Computed values

formula, symmetry, case, method, result, experiment
PdCoO₂ delafossite, -, "(101̄0)-plane biaxial strain: +1.6%, cell clamped out of plane", PBEsol+DMFT, electronic heat capacity coefficient γ 1.588 mJ/(mol K²), unstrained PdCoO2 (R-3m): Sommerfeld coefficient 1.28 mJ/(mol K²)
tetragonal BaMgRhGa₂, "P4/mmm, no. 123", -, r2SCAN, energy above hull 45 meV/atom; cohesive energy 3.51 eV/atom; states at Fermi level 0.52 per eV per atom; unenhanced Sommerfeld coefficient 6.10 mJ/(mol K²); density 5.70 g/cm³, -
LaMnNi2, R-3m, -, "PET-OMat, harmonic, at constant volume, on a structure that the potential relaxed and DFT didn't", harmonic heat capacity at 298 K by a learned potential 94.8 J/(mol K), -
hexagonal Zr₂AlN, "P6₃/mmc, no. 194", -, r2SCAN, energy above hull 57 meV/atom; cohesive energy 6.14 eV/atom; states at Fermi level 0.37 per eV per atom; unenhanced Sommerfeld coefficient 3.52 mJ/(mol K²); density 5.65 g/cm³, -
monoclinic Ni₂Ir, "Cm, no. 8", -, r2SCAN, energy above hull 61 meV/atom; cohesive energy 5.43 eV/atom; states at Fermi level 1.14 per eV per atom; unenhanced Sommerfeld coefficient 8.10 mJ/(mol K²); density 14.2 g/cm³; formation energy with spin-orbit coupling 0.038 eV/atom, -
Zr2Ta3W, R-3m, -, r2SCAN, energy above hull 46 meV/atom; cohesive energy 7.20 eV/atom; states at Fermi level 1.48 per eV per atom; unenhanced Sommerfeld coefficient 20.94 mJ/(mol K²); density 12.73 g/cm³; formation energy with spin-orbit coupling 0.002 eV/atom, -
monoclinic BiGa₂AlSe₆, "C2/c, no. 15", -, r2SCAN+rVV10, vibrational entropy (50 K) 67 J/(mol K); vibrational entropy (100 K) 158 J/(mol K); vibrational entropy (200 K) 294 J/(mol K); vibrational entropy (298 K) 385 J/(mol K); vibrational entropy (600 K) 553 J/(mol K); vibrational entropy (1000 K) 679 J/(mol K), -
hexagonal Ba₂Ca₃InAl₅, "P6̄m2, no. 187", -, r2SCAN, energy above hull 9 meV/atom; cohesive energy 3.16 eV/atom; states at Fermi level 0.52 per eV per atom; unenhanced Sommerfeld coefficient 13.5 mJ/(mol K²); density 3.44 g/cm³, -
cubic Sc₂RhPd, "Fm3̄m, no. 225", -, r2SCAN, energy above hull 16 meV/atom; cohesive energy 5.37 eV/atom; states at Fermi level 0.53 per eV per atom; unenhanced Sommerfeld coefficient 5.00 mJ/(mol K²); density 7.22 g/cm³, -
cubic Hf₃ZrCN₃, "Pm3̄m, no. 221", -, r2SCAN, energy above hull 25 meV/atom; cohesive energy 7.59 eV/atom; states at Fermi level 0.27 per eV per atom; unenhanced Sommerfeld coefficient 5.04 mJ/(mol K²); density 11.85 g/cm³; formation energy with spin-orbit coupling -1.741 eV/atom, -
tetragonal InTi₃Ag₂, "P4/mmm, no. 123", -, PBEsol+DMFT, electronic heat capacity coefficient γ 32.484 mJ/(mol K²), -
RhIrO4, Cmmm, -, r2SCAN, energy above hull 0.0 meV/atom; cohesive energy 4.97 eV/atom; states at Fermi level 0.40 per eV per atom; unenhanced Sommerfeld coefficient 5.58 mJ/(mol K²); density 9.46 g/cm³; formation energy with spin-orbit coupling -1.001 eV/atom, -